Simulation summary

DFT (r2SCAN) run on La2AuSi3 in Fmmm, (012)-oriented surface finished: work function = 3.50 eV
DFT (r2SCAN) run on Cr2MnRu in Pmmm finished: formation energy = -0.02 eV/atom
hybrid DFT (HSE06) run on C12H6O2S2 in P21/c finished: calculated least direct gap = 2.56 eV, calculated band gap with spin-orbit coupling = 2.51 eV
r2SCAN+rVV10 shifted to the HSE06 gap run on Fr2AuBr7 in I4/mmm finished: refractive index at long wavelengths = 2.39, electronic permittivity = 5.72, refractive index at 589 nm = 3.35, birefringence at long wavelengths = 0.222, birefringence at 589 nm = 0.437, onset of direct absorption at 1 per μm = 2.03 eV
DFT (r2SCAN) run on Cu5O(PO4)3 in P21/m finished: spin polarisation at Fermi level = -100 %
r2SCAN+D3(BJ)-ATM run on Rb4IrO4 in I4/m (remark: not the ground state; doubtful: it includes the strain energy of another functional's geometry) finished: formation energy = -1.37 eV/atom
DFT (r2SCAN) run on Ta3PdAu in I4mm finished: permittivity at 633 nm (ε1) = 5.8, permittivity at 633 nm (ε2) = 21
DFT (r2SCAN) run on chalcopyrite ZnSiN2, temperature: 300 finished: lattice thermal conductivity in its best direction at 300 K by the Boltzmann equation in r2SCAN = 57.65 W/(m K), mean lattice thermal conductivity with one isotope of each element at 300 K by the Boltzmann equation in r2SCAN = 56.43 W/(m K), share of the heat-carrying phonons' scattering that is by four-phonon collisions at 300 K by the Boltzmann equation in r2SCAN = 4.0 %, free path beyond which half of the heat is carried at 300 K by the Boltzmann equation in r2SCAN = 628.2 nm, lattice thermal conductivity along a at 300 K by the Boltzmann equation in r2SCAN = 52.04 W/(m K), lattice thermal conductivity along b at 300 K by the Boltzmann equation in r2SCAN = 52.04 W/(m K)
SG4 run on Mg2La3In4 in C2/m, (010)-oriented surface, 9.9 Å slab (remark: doubtful: it includes the strain energy of another functional's geometry) finished: surface energy = 1.02 J/m2
GFN1-xTB (tight binding) run on ordered Ga0.75Al0.25N in Amm2, ε_[001] = +3%, uniaxial finished: energy relative to the unstrained cell = 3.550 meV/atom, uniaxial stress, positive in tension = 3.015 GPa
rev-vdW-DF2 run on Mg5Zn in P4/mmm, (110)-oriented surface, 6.7 Å slab (remark: doubtful: it includes the strain energy of another functional's geometry) finished: surface energy = 0.77 J/m2
DFT (r2SCAN) run on ordered Sr0.5Ca0.5NiIn2 in Amm2 (remark: metallic, and in good metals electrons carry most of the heat) finished: electronic thermal conductivity by Wiedemann Franz at 300 K = 38 W/(m K), bulk over shear modulus = 1.81, longitudinal sound speed = 3.88 km/s, transverse sound speed = 2.19 km/s, mean sound speed = 2.43 km/s, Debye temperature = 257 K, minimum lattice thermal conductivity = 0.58 W/(m K)
r2SCAN+rVV10 with HSE06 band edges run on Pnma Sn2S3(001) on P42/mnm SnO2(110) finished: valence offset (film less substrate) = 2.71 eV, conduction offset (film less substrate) = 1.08 eV
HISS run on Li2LaLuTe4 in P2/m finished: calculated band gap = 1.91 eV
DFT (r2SCAN) run on Pb(IO3)2 in P21/c finished: electrons per atom (filled shells, Pb 6s) = 1.9, band centre from the valence band top (filled shells, Pb 6s) = -4.89 eV, electrons per atom (filled shells, Pb 6p) = 0.8, band centre from the valence band top (filled shells, Pb 6p) = -3.28 eV, electrons per atom (filled shells, I 5p) = 2.3, band centre from the valence band top (filled shells, I 5p) = -5.02 eV
HSE06 with spin–orbit coupling run on PtSe2 in R-3m finished: undoped Seebeck coefficient (600 K) = -326 μV/K, undoped Seebeck coefficient (900 K) = -247 μV/K
r2SCAN+rVV10 with HSE06 band edges run on monolayer GaS contacted by Al (111) (remark: this method failed a lab check: a barrier's change between two contacts, against spectra) finished: electron barrier = 0.626 eV, hole barrier = 2.65 eV
r2SCAN with HSE06 band edges run on KAg5S3 in P-62c, Va_S, Wyck. 6h, x/a = 0.09, y/b = 0.87, z/c = 0.25, allowed chemical potentials that minimize the defect's E_f (remark: further charges may be stable) finished: formation energy with Fermi level in mid gap = 1.49 eV
DFT (r2SCAN) run on Ta2Ni2Ga in Cmmm finished: formation energy = -0.27 eV/atom
r2SCAN with HSE06 band edges run on Y3ONS2 in C2/m, Va_Y, 4i Wyckoff site with reduced coordinates (0.2, 0, 0.67) finished: transition level above valence band (+3/+2) = 0.48 eV, transition level below conduction band (+3/+2) = 2.75 eV, transition level above valence band (+2/+1) = 0.76 eV, transition level below conduction band (+2/+1) = 2.48 eV, transition level above valence band (+1/0) = 1.37 eV, transition level below conduction band (+1/0) = 1.87 eV
DFT (r2SCAN) run on Pd14AgSn in P4/mmm finished: interband ε2 (0.5 eV) = 123, interband ε2 (0.75 eV) = 70, interband ε2 (1 eV) = 43, interband ε2 (1.25 eV) = 33, interband ε2 (1.5 eV) = 27, interband ε2 (2 eV) = 17
DFT (r2SCAN) run on Hf4In2BN in P-3m1 finished: calculated band gap with spin-orbit coupling = 0.00 eV
r2SCAN+U+rVV10 run on KIn2CrCl6 in P21/c finished: field gradient Vzz (K) = 1.26 ×10²¹ V/m², field gradient's asymmetry (K) = 0.67, quadrupole coupling size (K) = 1.84 MHz, highest NQR line (K) = 0.989 MHz, field gradient Vzz (In) = 1.64 ×10²¹ V/m², field gradient's asymmetry (In) = 0.88
HSE06+D3(BJ) run on ordered AgBr0.5Cl1.5 in Pm finished: volume = 24.2 Å³/atom
PBEsol+DMFT run on PdAu6Al in P4/mmm finished: largest lasting moment of a d shell in the paramagnet = 0.008 μB, largest instantaneous moment of a d shell = 0.594 μB, mass enhancement of the quasiparticles = 1.004
DFT (r2SCAN) run on pyrochlore Lu2Mn2O7 finished: largest atomic moment = 2.57 μB, magnetisation = 0.59 T, lead of parallel spins over the best other order = 1 meV per magnetic atom [experimental value: saturation moment per atom = 0.4727 μB (powder, 5 K, magnetization versus field)]
DFT (PBEsol) run on ordered Mg0.25Zn0.75Pt in I4/mmm finished: density of states within about 0.2 eV of the Fermi level = 0.227 states/eV per atom, shear modulus (Hill average) = 73.40 GPa, Young's modulus (Hill average) = 194.4 GPa, elastic constant C11 = 264.3 GPa, elastic constant C12 = 144.7 GPa, elastic constant C13 = 155.9 GPa
DFT (r2SCAN) run on nalipoite (NaLi2PO4), at T = 600 K finished: median free path (heat carriers) = 6.9 nm, median speed (heat carriers) = 3.8 km/s, median lifetime (heat carriers) = 2.0 ps
r2SCAN+rVV10 run on Pd (111)/LiGaO2 (010) stack (remark: this method failed a lab check: a work of adhesion's change between two substrates) finished: work of separation = 1.35 J/m², work of adhesion (at most twice the metal's surface energy) = 1.35 J/m², contact angle = 107 degrees
HSE06+D3 run on Be4PoTe3 in P-43m finished: magnetic moment = 0.00 μB/atom
DFT (r2SCAN) run on SrSbTeO6 in P-31c finished: volume = 15.1 Å³/atom
r2SCAN+rVV10 with HSE06 band edges run on InAsSe3 in Cmc21, interstitial As, in the growth that favours it most (remark: further charges may be stable) finished: formation energy with Fermi level in mid gap = 1.29 eV